Bulk modulus: theory against experiment

orthorhombic Cr3C2. Experiment gives 292 GPa (powder, synchrotron XRD in a diamond anvil cell to 44.5 GPa) and 319 GPa (polycrystal, ultrasonic interferometry). Calculations give 234 GPa with HSEsol, 333 GPa with optB86b-vdW, 370 GPa with DFT (LDA), 350 GPa with DFT-PBEsol, 233 GPa with DFT-r2SCAN, 244 GPa with SCAN, 322 GPa with DFT-PBE and 284 GPa with BLYP.

B6P (R-3m). In the lab it is 192 GPa (rhombohedral, alpha-boron related, powder, 300 K, synchrotron X-ray diffraction in diamond anvil cell). Calculations give 207 GPa with DFT-r2SCAN, 209 GPa with r2SCAN+rVV10, 207 GPa with the RPA on the bulk modulus (on r2SCAN's orbitals), 209 GPa with AFQMC on the volume (with the RPA's size correction) and 199 GPa with DFT-PBE.

AgI (Fm-3m). Measurements give 26 GPa (B1, 298 K, high-pressure phase, extrapolated to zero pressure, Birch-Murnaghan fit with K0' assumed 5.4, high-pressure X-ray diffraction). Calculations give 43 GPa with r2SCAN+rVV10, 39.1 GPa with DFT-r2SCAN, 46.98 GPa with DFT-PBEsol, 40.72 GPa with AFQMC, 34.94 GPa with PET-OMat-S (machine-learned potential), 38.05 GPa with PBE+D3, 59.14 GPa with GFN1-xTB (tight binding) and 55.9 GPa with PBEsol+D3(BJ).

hcp Y (P63/mmc). Experiment gives 40 GPa (hcp, equation of state fit) and 41.2 GPa (CRC Handbook value). Calculations give 43.8 GPa with PBE0, 43.4 GPa with HSEsol, 41.9 GPa with vdW-DF-cx, 43 GPa with optB86b-vdW, 42.46 GPa with DFT-PBEsol, 42 GPa with BEEF-vdW, 41.2 GPa with DFT-PBE and 42.5 GPa with DFT-HSE06.

olivine-type LiScSiO4. Experiment gives 118 GPa (olivine, single crystal, 300 K, isothermal, K' fixed at 4, high-pressure X-ray diffraction). Calculations give 113 GPa with DFT-r2SCAN, 114 GPa with DFT-HSE06 and 114 GPa with r2SCAN+rVV10.

ferroelectric NaNO2. In the lab it is 21.9 GPa (single crystal, X-ray diffraction in a diamond anvil cell). Calculations give 17.5 GPa with revPBE, Reuss's bound, as under hydrostatic pressure, 25.9 GPa with DFT-PBEsol, 23.8 GPa with DFT-PBE, 19.2 GPa with RPBE, 24.2 GPa with vdW-DF-cx, 26.3 GPa with PBE0, 30.4 GPa with DFT-r2SCAN and 28.4 GPa with optB88-vdW, Reuss's bound, as under hydrostatic pressure.

millerite (NiS) (R3m). Measurements give 111 GPa (single crystal, single-crystal X-ray diffraction to 34.7 GPa). Calculations give 144.8 GPa with DFT-PBEsol, 143.2 GPa with PET-OMAD-S (machine-learned potential) and 75 GPa with DFT-r2SCAN.

Ba2YTaO6 (Fm-3m). In the lab it is 157 GPa (powder, synchrotron X-ray diffraction in a diamond anvil cell). Calculations give 139.6 GPa with PET-MAD-S 1.6 (machine-learned potential), 151 GPa with DFT-r2SCAN, 142.5 GPa with PET-OMAD-S (machine-learned potential) and 150.4 GPa with DFT-PBEsol.

rock-salt KBr (Fm-3m). Measurements give 14.8 GPa (NaCl structure, 298 K, adiabatic). Calculations give 15.9 GPa with r2SCANh, 14.5 GPa with vdW-DF-cx, 15.52 GPa with DFT-PBEsol, 14.3 GPa with PBE0, 16.05 GPa with DFT-r2SCAN, 14.3 GPa with DFT-HSE06, 13.51 GPa with DFT-PBE and 16.12 GPa with PBE+D3(BJ).

face-centered cubic La. Measurements give 23.1 GPa (fcc) and 24.8 GPa (fcc). Calculations give 21.36 GPa with PET-OMat-S (machine-learned potential), 23.13 GPa with MACE-MPA-0 (machine-learned potential), 22.36 GPa with DFT-r2SCAN, 28.88 GPa with DFT (LDA), 27.85 GPa with AM05, 25 GPa with DFT-PBE, 26.85 GPa with DFT-PBEsol and 26.98 GPa with WC.

BaYb2CuO5 (Pnma). Measurements give 170 GPa. Calculations give 114 GPa with PET-OMat, Reuss's bound at 300 K, on a structure that the potential relaxed and DFT didn't and 124 GPa with DFT-PBEsol.

Mg2FeH6 (Fm-3m). Measurements give 75.4 GPa (powder, high-pressure synchrotron X-ray diffraction). Calculations give 84.6 GPa with DFT-PBEsol, 85 GPa with DFT-r2SCAN, 79 GPa with DFT-PBE and 77.46 GPa with PET-OMAD-S (machine-learned potential).

diopside (CaMgSi2O6) (C2/c). Measurements give 114.6 GPa (diopside, 298 K, adiabatic), 108 GPa (diopside, single crystal, 298 K), 113 GPa (diopside) and 114.4 GPa (diopside, 298 K, isothermal). Calculations give 108 GPa with DFT-HSE06, 113 GPa with vdW-DF3-opt2, 107 GPa with DFT-PBEsol, 97.8 GPa with DFT-PBE, 116 GPa with DFT-r2SCAN, 112 GPa with revPBE+D3, 121 GPa with DFT (LDA) and 109 GPa with PBE0.

ilmenite-type ZnSiO3 (R-3). In the lab it is 216 GPa (powder, static compression to 12 GPa). Calculations give 215 GPa with DFT-r2SCAN, 180.3 GPa with SevenNet-0 (machine-learned potential), 206.3 GPa with DFT-PBEsol, 170.7 GPa with MACE-MPA-0 (machine-learned potential), 181.4 GPa with PET-OMat-S (machine-learned potential), 210 GPa with DFT-HSE06, 199.2 GPa with rigid-ion Morse (force field) and 181 GPa with DFT-PBE.

perovskite YTiO3 (Pnma). Measurements give 163 GPa (GdFeO3-type perovskite, isothermal, from high-pressure compression). Calculations give 197 GPa with r2SCAN+D4, 214 GPa with DFT (LDA), 183 GPa with DFT-PBE, 200 GPa with DFT-PBEsol, 203 GPa with HSE06+D3, 187 GPa with LAK, 195 GPa with SCAN and 194 GPa with DFT-r2SCAN.

wolframite-type MgWO4 (P2/c). Experiment gives 160 GPa (wolframite, powder, high-pressure x-ray diffraction) and 144 GPa (single crystal, high-pressure single-crystal diffraction of Macavei and Schulz). Calculations give 132 GPa with DFT-PBE, 146 GPa with PBE0, 140.3 GPa with PET-OMAD-S (machine-learned potential), 126 GPa with PET-OMat, Reuss's bound at 300 K, on a structure that the potential relaxed and DFT didn't, 154 GPa with SCAN, 146 GPa with DFT-HSE06, 158 GPa with r2SCAN0 and 151 GPa with RPA, on the r2SCAN structure.